Calculated properties

## Rb4TlH5 (R-3m)
PBEsol+D3 results
calculated direct band gap: 1.741 eV

## SnSi₇ (Pmm2), 0.5 GPa
HSE12 results
calculated direct band gap: 1.142 eV

## Cs3Au2I (Immm), -1% uniaxial strain along [001]
DFT-HSE06 results
calculated direct band gap: 3.333 eV
strain energy Es: 0.139 meV/atom
tension-positive uniaxial stress: -0.082 GPa

## 75R-SiC
DFT-r2SCAN results
calculated direct band gap: 3.503 eV
expt.: SiC (cubic, F-43m): smallest direct gap 6.0 eV (300 K)

## Cs5F4Cl (C2/m), +1.12% shear strain between [100] and [010]
HISS+SOC results
calculated direct band gap: 7.186 eV

## YPtSb (F-43m), -0.75% uniaxial strain along [111]
DFT-PBEsol results
calculated direct band gap: 0.339 eV
expt.: unstrained YPtSb (F-43m): band gap 0.16 eV (high-temperature resistivity)

## LaYAl₂O₆ (Imm2), -1.6% [100] uniaxial strain
DFT-PBEsol results
calculated direct band gap: 4.099 eV

## CuCN (P6mm), with the lattice vectors of AuCN
optB88-vdW results
calculated direct band gap: 1.872 eV

## InAl2P2As (I-4m2), -3.6% uniaxial strain along [110], other dimensions held
DFT-HSE06 results
calculated direct band gap: 2.425 eV

## Ag₂Na₃H₅ (C2/m), with the lattice vectors of K₂Na₃H₅
DD-RSH-CAM results
calculated direct band gap: 3.251 eV

## Cu₂CrSe₄ (I4̄2m), +2% [001] uniaxial strain, lateral dimensions fixed
r2SCANh results
calculated direct band gap: 0.990 eV

## CuCdAlSe3 (Cm)
revTPSS results
calculated direct band gap: 0.387 eV

## W2MoSe4Te2 (P3m1), -0.75% biaxial strain in the (0001) plane
HSE06+D3 results
calculated direct band gap: 1.530 eV
harmonic mean of the directional hole effective masses: 0.633 m₀
strain energy Es: 1.812 meV/atom
average in-plane stress (tensile positive): -1.668 GPa

## BeHgZnSe₃ (Imm2)
DSH results
calculated direct band gap: 2.062 eV

## PbLa₂Nb₂O₉ (I4/mmm), with the lattice vectors of BaLa₂Nb₂O₉
vdW-DF-C09 results
calculated direct band gap: 1.918 eV

## CuCNSe (P63mc)
DFT-HSE06 results
calculated direct band gap: 3.128 eV